Calculated properties

crystal & space group & system & theory & remark & V/N [A^3/atom] & experimental value \\
\hline
2H-GaP & - & - & PET-OMat-S+D3(BJ) (machine-learned potential) & - & 20.2 & GaP (F-43m): volume = 20.24 Å³/atom (diffraction) \\
Ni2MnSn & P4/mmm & - & r²SCAN & - & 13.7 & Ni2MnSn (Fm-3m): volume = 13.85 Å³/atom (diffraction) \\
CaPdGa2 & Cmcm & - & r²SCAN & - & 18.9 & - \\
antifluorite Li2Te & Fm-3m & under an applied pressure of 3 GPa & WC & - & 20.8 & Li2Te (Fm-3m) at ambient pressure: volume = 22.93 Å³/atom (diffraction) \\
antifluorite K2S & - & - & vdW-DF2 & - & 34.4 & volume = 33.65 Å³/atom (diffraction) \\
VO & R3m & - & r2SCAN+U & - & 10.2 & VO (Fm-3m): volume = 8.74 Å³/atom (diffraction) \\
rock-salt SrS & - & - & r²SCAN & - & 27.7 & volume = 27.27 Å³/atom (diffraction) \\
LiI & Fm-3m & -1% uniaxial strain parallel to [001] & GGA-PBEsol & - & 25.5 & unstrained LiI (Fm-3m): volume = 27.00 Å³/atom (diffraction) \\
ordered PbTe0.5Se0.5 & P4/mmm & - & GGA-PBE & - & 32.8 & - \\
ZrSnO4 & I41/a & - & GGA-PBE & doubtful & 11.7 & - \\
CsCu2AuF8 & C2/m & - & r²SCAN & - & 15.0 & - \\
W2MoC3 & P-6m2 & - & r²SCAN & - & 10.4 & - \\
W3Re & P42/mmc & - & GGA-PBE & - & 16.1 & - \\
RbNa2Nb3O9 & P3c1 & - & r2SCAN+rVV10 & - & 12.6 & - \\
BN & F-43m & +1.2% uniaxial strain parallel to [110] & GGA-PBEsol & - & 5.9 & unstrained BN (F-43m): volume = 5.91 Å³/atom (diffraction) \\
Cs3AuSn2Sb2 & Cmm2 & - & r²SCAN & - & 50.6 & - \\
Zr2Ag & I4/mmm & - & r²SCAN & - & 21.3 & volume = 21.08 Å³/atom (diffraction) \\
Ca16Pd3SnO24 & P-1 & - & r²SCAN & - & 12.8 & - \\
MgHgPb & P4/nmm & non-spin-polarized & r²SCAN & - & 26.8 & - \\
SrTiCl6 & P1 & - & r2SCAN+rVV10 & - & 26.2 & - \\
TiMoC & I-4m2 & - & GGA-PBE & - & 13.0 & - \\
Pb3V2O8 & C2/c & - & r2SCAN+rVV10 & - & 15.0 & Pb3V2O8 (R-3m): volume = 16.27 Å³/atom (diffraction) \\
face-centered cubic Li & - & - & GGA-PBE & - & 20.2 & volume = 21.35 Å³/atom (diffraction) \\
Bi2Ge2SbTe5 & R-3m & - & r2SCAN+D4 & - & 31.2 & - \\
CeNb3O9 & Cmmm & - & r²SCAN & - & 13.9 & - \\
perovskite KMgF3 & Pm-3m & - & r²SCAN & - & 12.5 & volume = 12.70 Å³/atom (diffraction) \\
Th2PON & P3m1 & - & HSE & - & 19.1 & - \\
PdBrCl & Pc & - & r2SCAN+rVV10 & - & 23.4 & - \\
K2PbH2S3 & P1 & - & r2SCAN+rVV10 & - & 23.5 & - \\
fluorite-type CoSi2 & Fm-3m & -3% uniaxial strain parallel to [001] & RPBE & - & 12.9 & unstrained CoSi2 (Fm-3m): volume = 12.87 Å³/atom (diffraction) \\
AlF3 & Imma & - & r²SCAN & - & 11.9 & AlF3 (R-3c): volume = 10.92 Å³/atom (diffraction) \\
LuSeI & Pmmn & - & r2SCAN+D4 & - & 34.2 & - \\